Crystal	Symmetry	Case	Method	Remark	Result	experiment
rhombohedral BaBiO₃ (barium bismuthate)	#146	-	r²SCAN	-	distance to the convex hull 91 meV atom⁻¹; E_coh 4.47 eV atom⁻¹; density 7.21 g/cm3; formation energy with SOC -1.808 eV atom⁻¹	BaBiO3 (orthorhombic): density = 7.88 g/cm³
monoclinic ZnLi₂SiS₄ (010) surface	#7	-	r²SCAN	-	surface ionisation energy 6.37 eV	-
triclinic intermetallic Ba₁₃Mg₂	#2	-	r²SCAN	-	d ln M/d ln V 0.20; hydrostatic bulk modulus 8.8 GPa	-
monoclinic intermetallic BaLa₃In₂	#6	-	r²SCAN	-	Fermi-level density of states 0.58 per eV per atom	-
monoclinic ordered Sr₀.₅Ca₀.₅NpO₄	#12	-	r2SCAN+U	-	⟨q_Bader⟩(Sr) 1.64 e; ⟨q_Bader⟩(Ca) 1.63 e; ⟨q_Bader⟩(Np) 2.85 e; ⟨q_Bader⟩(O) -1.12 e	-
UH2Br2	C2/m	-	r2SCAN+rVV10	-	Br 4p-band center vs. VBM (occupied states) -3.20 eV	-
tetragonal potassium manganese chloride (K₃MnCl₅)	#140	-	HSE06	-	calculated direct gap E_g^dir 5.70 eV	-
thortveitite (scandium disilicate)	#12	-	DD-r2SCANH	-	calculated band gap E_g 8.08 eV	-
tetragonal intermetallic NbCu₂Al₃	#123	at the lattice parameters of NbPd₂Al₃	HSE06	-	calculated band gap E_g 0.00 eV	-
orthorhombic intermetallic NbFeAl	#38	-	r²SCAN	-	net spin moment 0.32 μB per atom	-
rhombohedral rhodium platinum germanide (RhPt₂Ge₄)	#166	-	r²SCAN	-	plasma frequency 5.96 eV; root mean square (RMS) electron velocity on the Fermi surface 8.38 ×10⁵ m/s; ρ·λ 11.8 ×10⁻¹⁶ Ω m²; minimum plasma frequency 4.46 eV; largest principal plasma frequency 6.58 eV; ρ × λ (best axis) 9.81 ×10⁻¹⁶ Ω m²	-
orthorhombic cesium lithium niobium selenide (Cs₂LiNbSe₄)	#70	-	r2SCAN+rVV10 shifted to the HSE06 gap	-	calculated absorption onset relative to the band gap 0.25 eV; absorption threshold for vertical transitions at α = 10 μm⁻¹ 3.33 eV; coefficient of direct absorption for 589 nm light 0.00 per μm; ideal solar conversion efficiency of a 0.5 micron thick PV cell without phonon-assisted absorption 6.3 %	-
triclinic C₄H₁₀N₁₆O₈	#2	-	r2SCAN+rVV10	-	distance to the convex hull 557 meV atom⁻¹; E_coh 4.12 eV atom⁻¹; density 1.94 g/cm3	-
hexagonal intermetallic ScNi₃Cu₂	#191	-	r²SCAN	-	Fermi-level density of states 0.70 per eV per atom	-
monoclinic calcium yttrium silver selenide (Ca₂YAgSe₄)	#10	-	r2SCAN+rVV10	-	root-mean-square displacement of yttrium atoms along a at 298 K 0.091 Å; rms vibrational amplitude of Y in the b direction at 298 K 0.086 Å; root-mean-square displacement of yttrium along the c axis at 298 K 0.105 Å; root-mean-square displacement of selenium atoms along a at 298 K 0.096 Å; rms vibrational amplitude of Se in the b direction at 298 K 0.098 Å; root-mean-square displacement of selenium along the c axis at 298 K 0.096 Å	-
rhombohedral intermetallic LaYZnAl₃	#160	-	r²SCAN	-	enthalpy of formation -0.49 eV atom⁻¹	-
trigonal intermetallic Ba₂NiZn₆	#164	-	r²SCAN	-	enthalpy of formation -0.10 eV atom⁻¹	-
monoclinic Y₆GeSe₂S₃	#12	-	r²SCAN	-	Fermi-level density of states 0.36 per eV per atom	-
HfZn4	Imma	-	r²SCAN	-	reflectance at a wavelength of 450 nm 51 %; reflectance at a wavelength of 550 nm 57 %; reflectance at a wavelength of 633 nm 58 %; reflectance at a wavelength of 650 nm 59 %	-
amorphous Co69Fe21B10	-	-	r²SCAN	a learned potential made the glass	density 8.354 g/cm3; mean coordination number 12.415; average bond length 2.475 Å; energy of formation ΔE_f 0.055 eV atom⁻¹	-
rhombohedral BiY₈Sb₃Te₄	#166	-	r2SCAN+rVV10	-	average Bader volume of Y 17.1 Å3; average Bader volume of Bi 42.8 Å3; average Bader volume of Sb 41.8 Å3; average Bader volume of Te 41.6 Å3	-
orthorhombic ordered BaS₀.₂₅Se₀.₇₅	#47	-	PBEsol	-	enthalpy of formation -2.09 eV atom⁻¹	-
monoclinic ordered In₀.₅Ga₀.₂₅Al₀.₂₅Te	#5	-	r2SCAN with spin–orbit coupling	-	valence-band spin splitting 94 meV; conduction-band spin splitting 72 meV	-
LuGa3	I4/mmm	-	r2SCAN+SOC	doubtful: it includes the strain energy of another functional's geometry	enthalpy of formation -0.46 eV atom⁻¹	LuGa3 (Pm-3m): formation enthalpy = -209 kJ/mol (high-temperature direct synthesis calorimetry)
ScRhGa4	Cmcm	-	r²SCAN	-	Fermi-level density of states 0.29 per eV per atom	-
amorphous Zn73Sn22In5 oxide	-	-	r2SCAN+rVV10	a learned potential made the glass	κ_min (Cahill-Pohl, 300 K) 0.94 W/mK; high-temperature k_min from the Cahill model 1.1 W/mK; longitudinal acoustic (LA) sound velocity v_LA 5.14 km s⁻¹; transverse sound speed c_T 2.53 km s⁻¹	-
beta-brass (ZnCu)	#221	-	r²SCAN	-	plasma frequency 9.94 eV; root mean square (RMS) electron velocity on the Fermi surface 14.2 ×10⁵ m/s; ρ·λ 7.09 ×10⁻¹⁶ Ω m²	-
Ag2CdO4	I41/a	at 300 K	r²SCAN	-	median free path of the heat carriers 33 nm; v_median of heat-carrying phonons 2.4 km s⁻¹; median lifetime of heat-carrying phonons 12 ps	-
smithsonite (zinc carbonate)	#167	-	r²SCAN	-	root-mean-square displacement of zinc along the c axis at 298 K 0.084 Å; rms thermal displacement of Zn atoms normal to the c axis at 298 K 0.078 Å; root-mean-square displacement of carbon along the c axis at 298 K 0.076 Å; rms thermal displacement of C atoms normal to the c axis at 298 K 0.068 Å; root-mean-square displacement of oxygen along the c axis at 298 K 0.095 Å; rms thermal displacement of O atoms normal to the c axis at 298 K 0.075 Å	-
hexagonal Li₃N (lithium nitride)	#191	-	r2SCAN with spin–orbit coupling	-	relaxation-time-normalized electrical conductivity of the undoped crystal parallel to the a axis at 900 K 0.0013 ×10¹⁸ per Ω m s; σ_c/τ (undoped, 900 K) 0.0012 ×10¹⁸ per Ω m s	-
rhombohedral ScYCS	#160	-	r²SCAN	-	stiffness matrix element C11 229 GPa; stiffness matrix element C12 71.2 GPa; stiffness matrix element C13 61.0 GPa; stiffness matrix element C33 232 GPa; stiffness matrix element C44 88.4 GPa; stiffness matrix element C14 8.9 GPa	-
rock-salt neodymium nitride (100)/cubic strontium sulfide (100) stack	-	-	r2SCAN+rVV10 with HSE06 band edges	4f levels left out	VBO (film relative to the substrate) 1.35 eV; CBO (film relative to the substrate) -1.57 eV	-